Computed values

KNbO₃/CaZr₀.₇₅Ti₀.₂₅O₃ heterojunction grown on CaZr₀.₇₅Ti₀.₂₅O₃(001) / a dielectric-dependent hybrid + spin-orbit coupling (remark: this method failed a lab check: barrier for electrons) / CBM of CaZr₀.₇₅Ti₀.₂₅O₃ relative to KNbO₃ 1.66 eV
tetragonal InTaRu₂ (#123) / r²SCAN / 5p-projected electron count per In site in the occupied bands 2.2 / EF-referenced center of mass of the occupied In 5p partial DOS -4.01 eV
orthorhombic InCoF₇ (#62) / r²SCAN+U+rVV10 / crystal density 4.40 g/cc / energy relative to the most stable decomposition products 16 meV atom⁻¹
melt-quenched amorphous Si₂₈.₄B₆.₇O₆₁N₃.₉ / r²SCAN+rVV10 (remark: a learned potential made the glass) / Cahill–Pohl κ_min at 300 K 1.0 W/mK / Cahill-Pohl lower limit to the thermal conductivity at high T 1.2 W/mK / longitudinal speed of sound 5.55 km s⁻¹ / S-wave velocity 3.37 km s⁻¹
orthorhombic Co₃Cr₂VTa₆ (#71) / MACE-MPA-0 (machine-learned potential) / bulk modulus 237 GPa
rhombohedral BiLa₂Se (#166) / r²SCAN+rVV10 / CIELAB lightness 63 / a* -5 / CIELAB b* -3 / CIELAB chroma C* 6
tetragonal AlCd₂AgTe₄ (#121), Cd on the Al site / r²SCAN+rVV10, against HSE06's band edges / acceptor ionization energy 0.09 eV / depth of the defect's deepest level from the nearer band edge 0.09 eV
monoclinic NpTl₃Sb₂Te₆ (#12) / r²SCAN+rVV10 / density of states effective mass for electrons 0.28 m₀ / effective density of states at the conduction band edge at 300 K 3.7e+18 cm⁻³ / energy of the next same-spin conduction band above the lowest conduction band 0.27 eV / hole effective mass mh* 0.85 m₀ / valence-band density-of-states effective mass 1.3 m₀ / valence-band effective DOS at 300 K 3.7e+19 cm⁻³
rhombohedral Zn₉Ti₂Zr (#166) / r²SCAN / principal EFG component Vzz at the Zr site -0.42 ×10²¹ V/m² / Zr quadrupolar asymmetry parameter ηQ 0.00 / size of the Zr NMR quadrupolar coupling CQ 1.80 MHz / highest Zr NQR frequency 0.540 MHz / principal EFG component Vzz at the Ti site 0.04 ×10²¹ V/m² / Ti quadrupolar asymmetry parameter ηQ 0.00
Na2Ga2GeSn (P-6m2) / PBEsol+SOC (remark: without LO-TO splitting) / highest optical phonon frequency at Γ 227 cm-1
MnCuAu2 (P4/mmm) / r²SCAN + spin-orbit coupling / orbital moment per Au atom (M ∥ c) 0.018 μ_B / Au orbital moment for magnetization along the a axis 0.024 μ_B
orthorhombic SiAsS (#52) / vdW-DF3-opt2 / crystal density 3.28 g/cc / energy relative to the most stable decomposition products -5 meV atom⁻¹
trigonal DyCsGeI₆ (#149) / r²SCAN+rVV10 / avg. Bader charge (Cs) 0.84 e / avg. Bader charge (Dy) 1.90 e / avg. Bader charge (Ge) 0.80 e / avg. Bader charge (I) -0.59 e
hexagonal Ag₃Y₃Ge₂Si (#189) / r²SCAN / PDOS(EF) of yttrium 4d orbitals per eV per atom of Y 0.21 / PDOS(EF) of silver 4d orbitals per eV per atom of Ag 0.014 / PDOS(EF) of germanium 4s orbitals per eV per atom of Ge 0.002 / PDOS(EF) of germanium 4p orbitals per eV per atom of Ge 0.023 / PDOS(EF) of silicon 3p orbitals per eV per atom of Si 0.14
monoclinic TbKRb₂F₆ (#14) / r²SCAN (remark: 4f levels left out) / calculated lowest direct bandgap 7.33 eV
NH4Zn(NH3)PO4 (P21/c) / r²SCAN+rVV10 / density of states effective mass for electrons 0.48 m₀ / effective density of states at the conduction band edge at 300 K 8.2e+18 cm⁻³ / gap to the next-higher conduction band 0.50 eV / hole effective mass mh* 14 m₀ / valence-band density-of-states effective mass 15 m₀ / valence-band effective DOS at 300 K 1.5e+21 cm⁻³
triclinic CrNa₄O₄ (#2) / r²SCAN+U / site-averaged Cr spin moment (incl. induced contributions) 2 μ_B
ErMg (110) on a cubic La₂O₃ (110) substrate / r²SCAN+rVV10 / shortest interfacial contact distance 2.05 Å / interface dipole 2.71 eV
cubic LaAlO₃ (100) on a SnO (001) substrate / r²SCAN+rVV10 / interface separation energy 0.687 J/m² / shortest interfacial contact distance 2.11 Å / interface dipole -1.40 eV
tetragonal In₂AsP (#122), Mg dopant on an In site / HSE / transition level ε(0/-) measured from the VBM 0.03 eV / transition level ε(0/-) measured down from the CBM 0.88 eV
tetragonal Al₄AgLa₅ (#123) / r²SCAN / bandwidth of hyperbolic dispersion 0.00 eV / absorptive part ε2 of the interband dielectric function averaged from 800 to 2500 nm 39
hexagonal SnYCu (#186) / GGA-PBEsol / lattice parameter a 4.478 Å / c-axis lattice parameter 7.185 Å / crystal density 7.217 g/cc / average nearest-neighbor distance ⟨dNN⟩ 2.740 Å; vs experimental value: a = 4.513, c = 7.274 Å (powder and single-crystal XRD)
tetragonal Mg₃₀CuSrO₃₂ (#123) / r²SCAN shifted to the HSE06 gap / energy at which direct absorption first reaches 1 per micrometre 4.53 eV / calculated optical absorption onset relative to Eg 0.57 eV / energy at which direct absorption first reaches 10 per micrometre 4.57 eV / direct optical absorption coefficient α at λ = 589 nm 0.00 per μm / theoretical maximum power conversion efficiency of a 0.5 μm thick solar cell from direct absorption 0.0 %
α-quartz SiO2 (P3221), N on O's site / PBE0 / transition level ε(+/0) measured from the VBM 1.71 eV / transition level ε(0/-) measured from the VBM 4.14 eV
RbNaNb2Se4 (P63/mmc) / r²SCAN+rVV10 / modulus of rigidity 43 GPa / elastic modulus 106 GPa
cubic Y2O3 (Ia-3), B on O's site / r²SCAN with HSE06 band edges (remark: further charges may be stable) / transition level ε(3+/2+) measured from the VBM 3.46 eV / transition level ε(3+/2+) measured down from the CBM 2.20 eV / transition level ε(2+/0) measured from the VBM 4.13 eV / transition level ε(2+/0) measured down from the CBM 1.52 eV / transition level ε(0/-) measured from the VBM 4.43 eV / transition level ε(0/-) measured down from the CBM 1.23 eV
orthorhombic Tb₂GeB₂O₈ (#60) / r²SCAN / Pugh ratio (K/G) 1.86 / longitudinal acoustic velocity 6.28 km s⁻¹ / transverse sound velocity 3.52 km s⁻¹ / average elastic wave velocity vm 3.91 km s⁻¹ / Debye temperature 532 K / κL,min 1.5 W/mK
Ra2AmB6O12 (R-3) / r²SCAN / magnetisation μ0M 0.28 T / spin polarization P at the Fermi energy 90 %
orthorhombic In₅CuPtBa (#44) / r²SCAN / interband part of Im ε(ω) at a photon energy of 0.5 eV 44 / interband part of Im ε(ω) at a photon energy of 0.75 eV 45 / interband part of Im ε(ω) at a photon energy of 1 eV 48 / interband part of Im ε(ω) at a photon energy of 1.25 eV 45 / interband part of Im ε(ω) at a photon energy of 1.5 eV 34 / interband part of Im ε(ω) at a photon energy of 2 eV 24
diamond cubic Si (#227), N on a lattice site next to In on a lattice site / r²SCAN / binding energy of the complex for (In_Si–N_Si)⁰ from In_Si⁻ + N_Si⁺ (isolated defects minus complex) 1.74 eV
2H-YCuO2 (P63/mmc) / AM05 / atomic volume 15.1 Å^3/atom
cubic Hf₃Si (#221) / r²SCAN / bulk modulus 127 GPa